Simulation summary

We ran MS0 on chromium(II) sulfide (P6_3/mmc) (remark: not the ground state; doubtful) and found that its volume is 15.7 Å³/atom. In the lab, it shows a volume of 14.81 Å³/atom (diffraction).
We ran r2SCAN+rVV10 on MoSAt (F-43m) and found that its volume is 24.8 Å³/atom.
We ran r²SCAN on Na2NiPdH6 (Fm-3m) and found that its volume is 8.4 Å³/atom.
When Cd2 S2 Se3 Zn3 (Imm2) is calculated with B3LYP, the volume is 25.0 Å³/atom.
When AuCu3Sn4 (C2/m) (-1.6% biaxial strain in the (100) plane) is calculated with r²SCAN, the volume is 19.3 Å³/atom.
We ran GFN1-xTB (tight binding) on 36H-silicon carbide and found that its volume is 11.3 Å³/atom. When it is measured, the volume is 10.33 Å³/atom (diffraction).
We ran r2SCAN+rVV10+SOC on F4 O2 Os1 (P6_1) and found that its volume is 12.9 Å³/atom.
When Au1 Ga1 Ti1 (F-43m) (-1.2% biaxial strain parallel to (001)) is calculated with MACE-MPA-0 (machine-learned potential), the volume is 18.9 Å³/atom.
When Ir1 Mn1 (P4/mmm) (+1.5% biaxial strain parallel to (001)) is calculated with LDA, the volume is 12.5 Å³/atom. When unstrained Ir1 Mn1 (P4/mmm) is measured, the volume is 13.53 Å³/atom (diffraction).
We ran r2SCAN+rVV10 on H1 K1 Po1 (Pm) and found that its volume is 30.1 Å³/atom.
We ran r2SCAN+rVV10 on Hf1 Rb2 Ta1 Te6 (Fm-3m) and found that its volume is 34.3 Å³/atom.
When O8 Si3 Sn1 (Pmmm) is calculated with r²SCAN, the volume is 8.9 Å³/atom.
We ran PET-MAD-S 1.6+D3(BJ) (machine-learned potential) on I5 K1 Na4 (I4/mmm) and found that its volume is 34.4 Å³/atom.
When Y4Zn3Ga (R-3m) is calculated with r²SCAN, the volume is 22.7 Å³/atom.
When Al2 B1 (Cmcm) is calculated with r²SCAN, the volume is 12.2 Å³/atom.
When Ga6 Pt1 Sr1 (P4/mmm) is calculated with MACE-MPA-0 (machine-learned potential), the volume is 20.3 Å³/atom.
When chromium tetraphosphide (C2/c) is calculated with RPBE, the volume is 15.4 Å³/atom.
When a random alloy of Hf0.25Zr0.75O2 (Pbca) is calculated with r²SCAN, the volume is 11.2 Å³/atom.
We ran r²SCAN on Al1 O3 Rh1 (Pc) (non-spin-polarized) and found that its volume is 9.6 Å³/atom.
When BaZr(BO3)2 (R-3) is calculated with HSE06, the volume is 13.2 Å³/atom. Experimentally, BaZr(BO3)2 (R3c) has a volume of 13.07 Å³/atom (diffraction).
When CdTa2O6 (C2/m) is calculated with r²SCAN, the volume is 13.3 Å³/atom.
When MnAs2O4 (P42/mbc) is calculated with r2SCAN+U, the volume is 15.2 Å³/atom.
We ran r²SCAN on Al1 Pt1 Tm1 (Pnma) and found that its volume is 18.9 Å³/atom.
When dizirconium silicide (P6_3/mmc) is calculated with PBEsol, the volume is 18.4 Å³/atom. In the lab, Zr2Si (I4/mcm) shows a volume of 19.29 Å³/atom (diffraction).
We ran r²SCAN on Cu4 Fe1 Pd4 (I4/mmm) and found that its volume is 13.2 Å³/atom.
When K1 Mn1 O5 Pa1 (C2/c) is calculated with r2SCAN+U, the volume is 16.4 Å³/atom.
We ran PBEsol on Zn2TeSe (P-4m2) and found that its volume is 25.1 Å³/atom.
When Ir2 Li1 Si2 Sn1 (P6_3/mmc) is calculated with r²SCAN, the volume is 14.9 Å³/atom.
We ran r²SCAN on Mo1 Na2 O6 Se1 (P2_13) and found that its volume is 14.5 Å³/atom. Measurements on it find a volume of 14.69 Å³/atom (diffraction).
We ran MACE-MPA-0 (machine-learned potential) on Cu2AuGaS4 (I-42m) and found that its volume is 19.8 Å³/atom.
When InTi3N5 (P-1) is calculated with r²SCAN, the volume is 16.0 Å³/atom.
When K2 Sb6 Th5 (R-3m) is calculated with r2SCAN+rVV10, the volume is 37.2 Å³/atom.